Calculated properties

r2SCAN+rVV10 predicts that MgZnSbN3 (Cmc21) has a computed energy band gap of 0.8 eV.
GLLB-SC predicts that rock-salt CaS (Fm-3m) (+0.8% biaxial strain in the (111) plane) has a computed E_g^dir of 5.310 eV. Experimentally, unstrained CaS (NaCl structure, Fm-3m) has a smallest direct gap of 5.34 eV (2 K, at X).
MACE-MPA-0 (machine-learned potential) predicts that Al3In2NAs4 (Cm) has a polycrystalline shear modulus in the Voigt-Reuss-Hill approximation of 29.17 GPa, a Young's modulus (Voigt–Reuss–Hill average) of 77.36 GPa, a Poisson's ratio (Voigt–Reuss–Hill average) of 0.326, a Vickers hardness H_V from an empirical formula of 4.404 GPa, a polycrystalline longitudinal sound velocity of 4.963 km s⁻¹ and a shear sound speed (polycrystalline) of 2.521 km s⁻¹.
r2SCAN+rVV10 gives potassium tritelluride (Immm) an E_form of -0.9 eV atom⁻¹.
revPBE predicts that rock-salt NbC (Fm-3m) (+0.8% biaxial strain in the (001) plane) has a DOS near E_F (about ±0.2 eV) of 0.381 states/eV per atom, a Fermi-surface average of v_F of 7.868 10⁵ m/s, an E_strain of 2.807 meV per atom and an average in-plane stress (σ_xx + σ_yy)/2 (tensile > 0) of 5.159 GPa.
DFT (r2SCAN) gives Mo6EuS8 (R-3) (remark: the magnetic order is undecided) a net spin moment of 0.4 μB per atom.
DFT (r2SCAN) predicts that Pd2RhScH2 (I-4m2) has a net spin moment of 0.0 μB per atom.
a hybrid's calculation of manganese's light (HSE06 ΔSCF on r2SCAN+U's structure, scaled to measurement) gives Li2MgCl4 (Fd-3m) a Mn²⁺ emission energy of 2.39 eV.
r2SCAN+rVV10 predicts that MgCsH3 (R-3m) has an E_form of -0.4 eV atom⁻¹.
r2SCAN+rVV10 predicts that Ba2Tl2Se3 (R-3m) has a net spin moment of 0.0 μB per atom.
DFT (r2SCAN) predicts that AgLiI2 (P4/mmm) has a density ρ of 5.40 g/cm^3, an energy relative to competing phases of 37 meV per atom and a cohesive energy (E_coh) of 2.55 eV atom⁻¹.
PET-OMat-S (machine-learned potential) predicts that ferroselite (iron diselenide) has an average lattice thermal conductivity at room temperature of 26.63 W m-1 K-1 and an isotropic average of the lattice thermal conductivity tensor at room temperature in the absence of isotopic disorder of 31.98 W m-1 K-1. In experiments on FeSe2 (Pnnm), the thermal conductivity is 7.96 W/(m K) (polycrystal, 99.7% dense, 300 K, less the electrons' part, laser flash).
phonons alone in PBEsol, at 300 K predicts that Y2Zn3Sn (P3m1) has an electron mean free path at room temperature of 17.8 nm.
r2SCAN+rVV10 gives SnBa4I5 (C2/m) a net spin moment of 0.0 μB per atom.
WC gives Re2YSiC (Cmcm) a DOS near E_F (about ±0.4 eV) of 0.483 states/eV per atom.
DFT (r2SCAN) gives PdTe2 (P-3m1) a ρλ figure of merit for basal-plane transport of 13.38 10⁻¹⁶ Ω m² and a ρ × λ parallel to the c axis of 15.31 10⁻¹⁶ Ω m².
DFT (r2SCAN) gives titanium diarsenide (P4/nmm) an incompressibility of 117 GPa.
hybrid DFT (HSE06) gives AuKRb3Cl3 (Amm2) a computed smallest direct gap of 2.78 eV.
DFT (r2SCAN) predicts that lithium osmate (P6_3) has a maximum local magnetic moment of 1.11 μ_B and a μ_0M of 0.00 T.
DFT (LDA) predicts that L12 hafnium trialuminide (remark: doubtful) has a DOS near E_F (about ±0.2 eV) of 0.447 states/eV per atom and a Fermi-surface average of v_F of 7.706 10⁵ m/s.
PW91 gives Al3CuPt (P3m1) (using the NiCuAl3 cell parameters) a DOS near E_F (about ±0.2 eV) of 0.196 states/eV per atom.
DD-r2SCANH with spin-orbit coupling gives RbTlCr2O8 (C2/m) a minimum direct energy gap less the fundamental gap with the dielectric-dependent hybrid DD-r²SCANH of 0.22 eV.
DFT (PBE) predicts that CaBaO2 (P6_3/mmc) has an E_form of -2.7 eV atom⁻¹.
DFT (PBE) gives a two-dimensional (2D) nanosheet of SnNbS4 (C2/m) (2-layer-thick film) a DOS near E_F (about ±0.2 eV) of 0.433 states/eV per atom.